Within GGA-PBEsol, wurtzite CdO (uniaxial [11-20] strain of -2%) (remark: without LO-TO splitting) is found to have a maximum zone-center phonon frequency (no LO-TO splitting) of 440 cm⁻¹. As measured, unstrained CdO (rocksalt, Fm-3m) has a highest zone-centre phonon of 262 cm⁻¹ (infrared measurements).

Y6Co2Pd in Immm was studied in r²SCAN, where its nearest-neighbour Co–Co distance equals 2.13 Å, its nearest-neighbour Y–Co distance equals 2.73 Å and its nearest-neighbour Y–Pd distance equals 3.01 Å.

Within r²SCAN, NiCo14Ge in Amm2 is found to have a magnetisation μ0M of 1.67 T and a P(EF) of -53 %.

Within r2SCAN+rVV10, Am4O3Br4 in Pmm2 is found to have a magnetisation μ0M of 1.23 T and a P(EF) of 100 %.

Within r²SCAN, InAsO3 in R3m is found to have a max. principal κL (300 K, BTE, r2SCAN) of 7.25 W/m-K.

HgZn2Te3 in I212121 was studied in DFT-LDA, where its average DOS within approximately ±0.4 eV of the Fermi level equals 0.051 states/eV per atom.

CuMg2IrO6 in P21/c was studied in r²SCAN, where its modulus of elasticity in shear equals 61.9 GPa, its tensile modulus equals 161 GPa, its ν equals 0.30, its calculated density equals 6.44 g/cm3, its B equals 121 GPa and its elastic anisotropy index Aᵁ equals 1.3.

Within DFT-LDA, the Zn3Cu2Au3 (10-10) surface in P-62m (film thickness 6.0 Å) is found to have a work function φ of 4.60 eV.